First-principles data

r²SCAN gives Ca5GeZn4 (P4/mmm) a plasma frequency of 5.37 eV, a rms Fermi velocity of 6.90 ×10⁵ m/s, a resistivity times mean free path of 12.7 ×10⁻¹⁶ Ω m², a lowest plasma frequency of 4.38 eV, a highest plasma frequency of 5.81 eV and a resistivity times mean free path along best axis of 10.8 ×10⁻¹⁶ Ω m².

HSE06 predicts that Tl3ICl2 (Immm) has a calculated least direct gap of 2.57 eV, a calculated band gap with spin-orbit coupling of 2.30 eV and a calculated least direct gap with spin-orbit coupling of 2.31 eV.

r²SCAN predicts that LiNNi (Pmc21) has an elastic constant (C11) of 671 GPa, an elastic constant (C12) of 16.5 GPa, an elastic constant (C13) of 17.9 GPa, an elastic constant (C22) of 36.1 GPa, an elastic constant (C23) of 30.4 GPa and an elastic constant (C33) of 51.7 GPa.

r²SCAN gives C3Hf4N2Sc (R-3m) a permittivity at 633 nm (ε1) of 5.9 and a permittivity at 633 nm (ε2) of 6.5.

Experiment gives AlLiO6Si2 (C2/c) a thermal conductivity of 5.65 W/(m K) (spodumene, 298 K, natural). r²SCAN gives α-spodumene (AlLiO6Si2) (at a temperature of 300 K) a lattice thermal conductivity (a) of 3.8 W/(m K), a lattice thermal conductivity (b) of 3.9 W/(m K) and a lattice thermal conductivity (c) of 6.4 W/(m K).

r²SCAN gives HfTaCAs (P-3m1) a nearest neighbours (Ta–C) of 2.24 Å, a nearest neighbours (Hf–C) of 2.30 Å and a nearest neighbours (Ta–As) of 2.65 Å.

r²SCAN gives BiPd2Pt4 (C2/m) an interband ε2 (3 eV) of 12 and an interband ε2 (5 eV) of 6.4.

r²SCAN predicts that F5InSn (Immm) has a volume of 18 Å³/atom.

HSE06 gives an oxygen–beryllium defect pair (O_N–Be_B) in zincblende BN a net spin moment (charge 0) of 0 μB.

r²SCAN0 gives ClOTi (Pmmn) an elastic constant C33 of 13.9 GPa, an elastic constant C44 of 5.5 GPa and an elastic constant C66 of 54.8 GPa.

self-consistent phonons (a learned potential corrected by r²SCAN, on DFT's structure as the potential relaxed it when warm) gives Ba3ZnON2 (P4/mmm) a vibrational free energy at 600 K by SCPH in a potential corrected to r2SCAN of -155.9 meV per atom, a volume at 600 K by SCPH in a potential corrected to r2SCAN of 22.62 Å³ per atom and an anharmonicity σ at 600 K by SCPH in a potential corrected to r2SCAN of 0.362.

r²SCAN with hybrid band edges gives Ga0.9Sc0.1O1.5/4H-SiC (remark: a learned potential made the glass) a hole barrier of 2.534 eV.

GGA-PBEsol gives Al3In5P2Sb6 (Pm) an energy of mixing from Al4PSb3 and In4PSb3 in the R3m structure of 9.244 meV/atom.

HSE06 gives Li2Zr2Ir2SnGe (P-4m2) a calculated band gap of 2.1 eV.

r²SCAN+U gives AgMn3O8 (C2/m) a site moments (Ag) of -0.33 μB.

r²SCAN+rVV10 predicts that melt-quenched amorphous (Ta2O5)0.562(BaO)0.438 (remark: a learned potential made the glass) has a Cahill-Pohl minimum thermal conductivity at 300 K of 0.65 W/(m K), a Cahill-Pohl minimum thermal conductivity at high temperature of 0.69 W/(m K), a longitudinal speed of sound of 3.74 km/s and a transverse speed of sound of 1.92 km/s.

r²SCAN with hybrid band edges predicts that Sr0.7Si0.3O1.3/GaN (remark: a learned potential made the glass; this method failed a lab check: barrier for electrons) has an electron barrier of 1.974 eV.

BLYP predicts that SrScAgS3 (Cmcm) has a calculated smallest direct gap of 1.576 eV.

As measured, Hg3I2Te2 (monoclinic, C2/c) has a density of 7.508 g/cm³ (calculated from X-ray cell). r²SCAN+rVV10 predicts that Hg3I2Te2 (Cmm2) has a density of 7.13 g/cm³, an energy above competing phases of 45 meV/atom and a cohesive energy of 1.67 eV/atom.

GGA-PBEsol predicts that SnGeBi2Se5 (Cm) has an energy of formation of -0.3 eV/atom.

r²SCAN with HSE06 band edges predicts that selenium-site nitrogen in Na2Se3 (Pnma) (Wyckoff position 4c at (0.38, 0.25, 0.2)) (remark: further charges may be stable) has a unpaired electrons (charge 0) of 1 and a unpaired electrons (charge -1) of 0.00.

PET-OMAD-S (machine-learned potential) gives Ag3CuSc4 (Im-3m) an energy of formation of -0.3 eV/atom.

r²SCAN predicts that Hf5IrZn4 (P4/mmm) has an energy of formation of -0.4 eV/atom.

r²SCAN predicts that AgAu6Zn6 (P6/mmm) has a permittivity at 633 nm (ε1) of -20 and a permittivity at 633 nm (ε2) of 19.

HSE06 predicts that ordered Cd0.2Zn0.8O (Pna21) has a calculated least direct gap of 2.09 eV, a density of 5.94 g/cm³ and an energy above competing phases of 15 meV/atom.

Measurements on CoCr2O4 (Fd-3m) find a volume of 10.34 Å³/atom (diffraction). r²SCAN+U gives spinel CoCr2O4 a volume of 10 Å³/atom.

r²SCAN with spin–orbit coupling gives holes in H5As3O10 (P-1) (remark: The holes are so heavy that they may hop rather than move in bands, which the calculation assumes) a Seebeck coefficient at 600 K (doping 1e+18 per cm³) of 829 μV/K, a Seebeck coefficient at 600 K (doping 1e+19 per cm³) of 630 μV/K, a Seebeck coefficient at 600 K (doping 1e+20 per cm³) of 432 μV/K and a Seebeck coefficient at 600 K (doping 1e+21 per cm³) of 236 μV/K.

r²SCAN predicts that the Mössbauer signal from 197Au nuclei in AuBiCaPd (F-43m) has a quadrupole splitting (Au) of 0.00 mm/s.

r²SCAN+rVV10 with HSE06 band edges gives P-3m1 CaMg2Sb2(0001) on Fd-3m Ge(111) a valence offset (film less substrate) of -0.172 eV and a conduction offset (film less substrate) of 0.331 eV.

r²SCAN+rVV10 predicts that NiPt2Se6 (C2/m) has a bulk modulus of 40 GPa.

r²SCAN predicts that Pd9Ti2Zn (P4/mmm) has a plasma frequency of 3.39 eV, a rms Fermi velocity of 3.39 ×10⁵ m/s, a resistivity times mean free path of 16.5 ×10⁻¹⁶ Ω m², a lowest plasma frequency of 2.47 eV, a highest plasma frequency of 3.77 eV and a resistivity times mean free path along best axis of 14.1 ×10⁻¹⁶ Ω m².

r²SCAN with HSE06 band edges gives zinc-site lithium in ordered Mg0.75Zn0.25S (P-43m) a unpaired electrons (charge +1) of 0.00, a unpaired electrons (charge 0) of 1 and a unpaired electrons (charge -1) of 0.00.